DFT results

Within PET-OMat-S (machine-learned potential), the magnesium indium aluminum oxide MgInAlO4 (R3m) is found to have a bulk modulus of 154 GPa. α-MgH2 (P42/mnm) (under 7.5 GPa) was studied in LAK, where its volume equals 9 Å³/atom. In experiments on MgH2 (P42/mnm) at ambient pressure, the volume is 10.27 Å³/atom (diffraction).